Crystal; Symmetry; observed; Theory; Remark; Ratio of bulk modulus to shear modulus; v_l [km s⁻¹]; Transverse speed of sound [km s⁻¹]; v_m [km s⁻¹]; Debye temperature [K]; Minimum lattice thermal conductivity [W/m-K]
CdZnTe2; Cm; -; r2SCAN+rVV10; -; 2.64; 3.49; 1.75; 1.96; 185; 0.39
MnFe3Pt12; P4/mmm, tetragonal; -; r²SCAN; metallic, and in good metals electrons carry most of the heat; 2.63; 4.50; 2.26; 2.54; 308; 0.84
quadruple perovskite Cu3Mn4ThO12; -; -; r2SCAN+U; metallic, and in good metals electrons carry most of the heat; 2.36; 6.91; 3.60; 4.02; 556; 1.7
LaSbO2Se; Cmcm, orthorhombic; -; r²SCAN; -; 1.74; 4.77; 2.72; 3.02; 341; 0.81
RhIr4Ga5; P4/mmm, tetragonal; -; r²SCAN; metallic, and in good metals electrons carry most of the heat; 3.29; 4.79; 2.23; 2.51; 311; 0.89
C14H12CuN6NiO2; C2/c, monoclinic; -; r2SCAN+rVV10; -; 2.42; 4.79; 2.47; 2.77; 380; 1.2
Ti4Sb3; I-43d, cubic; -; r²SCAN; metallic, and in good metals electrons carry most of the heat; 1.74; 5.36; 3.05; 3.39; 375; 0.88
C18H26K2N2O4S4; P-1, triclinic; -; r2SCAN+rVV10; -; 1.80; 4.34; 2.46; 2.73; 374; 1.1
K2Zn(SO4)2·6H2O; P21/c, monoclinic; -; r²SCAN; -; 2.40; 4.39; 2.27; 2.54; 347; 1.0
Y3IrPd2In3; P-62m, hexagonal; -; r²SCAN; metallic, and in good metals electrons carry most of the heat; 3.77; 3.97; 1.76; 1.98; 212; 0.53
SrAu; Cmcm, orthorhombic; -; r²SCAN; metallic, and in good metals electrons carry most of the heat; 2.24; 2.92; 1.54; 1.73; 166; 0.35
InSiSe; R-3m; -; r2SCAN+rVV10; -; 1.68; 3.76; 2.17; 2.41; 241; 0.51
Y3Ni4P4; Immm; -; r²SCAN; metallic, and in good metals electrons carry most of the heat; 1.57; 6.56; 3.84; 4.26; 510; 1.3
Rb2AgSbS4; P21/c, monoclinic; -; r2SCAN+rVV10; -; 2.23; 3.23; 1.71; 1.91; 187; 0.40
SrMoO3; P21/m, monoclinic; SrMoO3 (Pm-3m): Debye temperature 510 K (polycrystal, 89% dense, from elastic constants, ultrasonic pulse-echo sound speeds); r2SCAN+U; -; 2.33; 6.81; 3.56; 3.98; 506; 1.4
PtPb2; I4/mcm, tetragonal; -; r²SCAN; metallic, and in good metals electrons carry most of the heat; 5.24; 2.71; 1.06; 1.20; 124; 0.32